Simulation summary

At the r²SCAN+rVV10 level, elpasolite Cs2LiCeCl6 (remark: the magnetic order is undecided) shows a largest site-resolved magnetic moment of 0.98 μB, a volume magnetization μ_0M of 0.04 T and an energy gain of the FM state over the most stable alternative spin configuration of 0.0 meV per magnetic atom.

At the DFT-r2SCAN level, tetragonal Cr5 Cs6 S8 (I4mm, #107) shows a largest site-resolved magnetic moment of 3.13 μB, a volume magnetization μ_0M of 0.00 T and an energy gain of the FM state over the most stable alternative spin configuration of -328 meV per magnetic atom.

At the r²SCAN+U level, cubic F3 Fe1 (Im-3, #204) shows a largest site-resolved magnetic moment of 4.08 μB, a volume magnetization μ_0M of 0.00 T and an energy gain of the FM state over the most stable alternative spin configuration of -147 meV per magnetic atom. When F3 Fe1 (Fd-3m) is measured, the ordered moment is 3.32 μB (for Fe, by neutron scattering). When F3 Fe1 (R-3c) is measured, the saturation magnetisation is 0.004 T (300 K).

At the DFT-r2SCAN level, trigonal Fe3 Ge1 Hf1 Mg1 (P-3m1, #164) shows a largest site-resolved magnetic moment of 2.47 μB, a volume magnetization μ_0M of 0.00 T, a magnitude of the spin polarisation of the Fermi-level density of states of 0.0 % and an energy gain of the FM state over the most stable alternative spin configuration of -16 meV per magnetic atom.

At the DFT-r2SCAN level, orthorhombic Eu1 Lu2 O4 (Pnma, #62) (remark: the magnetic order is undecided) shows a largest site-resolved magnetic moment of 6.72 μB, a volume magnetization μ_0M of 0.00 T and an energy gain of the FM state over the most stable alternative spin configuration of 0.0 meV per magnetic atom. When it is measured, the saturation moment per atom is 1 μB (powder, in a saturating field, 1.8 K, SQUID magnetization to 5 T).

At the r²SCAN+U level, orthorhombic Mn1 O3 Th1 (Pnma, #62) shows a largest site-resolved magnetic moment of 4.16 μB, a volume magnetization μ_0M of 0.00 T and an energy gain of the FM state over the most stable alternative spin configuration of -52 meV per magnetic atom.

According to DFT-r2SCAN, orthorhombic Cs2 Ni1 O3 Rb1 (Amm2, #38) has a largest site-resolved magnetic moment of 1.67 μB, a volume magnetization μ_0M of 0.00 T and an energy gain of the FM state over the most stable alternative spin configuration of -5 meV per magnetic atom.

According to r²SCAN+U, cryolite-type Na3MnF6 (remark: the magnetic order is undecided) has a largest site-resolved magnetic moment of 3.29 μB, a volume magnetization μ_0M of 0.38 T and an energy gain of the FM state over the most stable alternative spin configuration of 0.0 meV per magnetic atom.

At the DFT-r2SCAN level, tetragonal Mn1 Te2 (I41/amd, #141) shows a largest site-resolved magnetic moment of 3.88 μB, a volume magnetization μ_0M of 0.46 T, a magnitude of the spin polarisation of the Fermi-level density of states of 30 % and an energy gain of the FM state over the most stable alternative spin configuration of 16 meV per magnetic atom. In the lab, Mn1 Te2 (cubic, Pa-3) shows an ordered moment of 5 μB (for Mn, 4.2 K).

At the DFT-r2SCAN level, Ba2Co4Ge3As (Amm2) shows a largest site-resolved magnetic moment of 1.38 μB, a volume magnetization μ_0M of 0.00 T, a magnitude of the spin polarisation of the Fermi-level density of states of 0.0 % and an energy gain of the FM state over the most stable alternative spin configuration of -29 meV per magnetic atom.

At the DFT-r2SCAN level, orthorhombic Gd1 Pd3 Si2 (Imma, #74) shows a largest site-resolved magnetic moment of 7.23 μB, a volume magnetization μ_0M of 0.00 T, a magnitude of the spin polarisation of the Fermi-level density of states of 0.0 % and an energy gain of the FM state over the most stable alternative spin configuration of -1 meV per magnetic atom.

At the DFT-r2SCAN level, monoclinic Fe2 Se10 Sr7 (C2/m, #12) shows a largest site-resolved magnetic moment of 3.45 μB, a volume magnetization μ_0M of 0.00 T and an energy gain of the FM state over the most stable alternative spin configuration of -192 meV per magnetic atom.

According to DFT-r2SCAN, hexagonal Cu3 Ge3 Mn2 (P63/mcm, #193) has a largest site-resolved magnetic moment of 3.76 μB, a volume magnetization μ_0M of 0.00 T, a magnitude of the spin polarisation of the Fermi-level density of states of 0.0 % and an energy gain of the FM state over the most stable alternative spin configuration of -19 meV per magnetic atom.

At the DFT-r2SCAN level, trigonal As1 Co2 Mn2 Rh1 (P-3m1, #164) shows a largest site-resolved magnetic moment of 3.50 μB, a volume magnetization μ_0M of 1.55 T, a magnitude of the spin polarisation of the Fermi-level density of states of 100 % and an energy gain of the FM state over the most stable alternative spin configuration of 114 meV per magnetic atom.

At the DFT-r2SCAN level, monoclinic Li1 O4 V2 (C2/m, #12) shows a largest site-resolved magnetic moment of 1.22 μB, a volume magnetization μ_0M of 0.00 T, a magnitude of the spin polarisation of the Fermi-level density of states of 0.0 % and an energy gain of the FM state over the most stable alternative spin configuration of -22 meV per magnetic atom.

According to DFT-PBE, monoclinic As1 Co1 Li1 O4 (Pc, #7) has a largest site-resolved magnetic moment of 2.34 μB, a volume magnetization μ_0M of 0.37 T and an energy gain of the FM state over the most stable alternative spin configuration of 0.9 meV per magnetic atom.